monoclinic LaVO3: theory against experiment

Volume. Measurements give 12.05 Å³/atom (diffraction) and 12.08 Å³/atom (diffraction). Calculations give 12.14 Å³/atom with r2SCAN+U.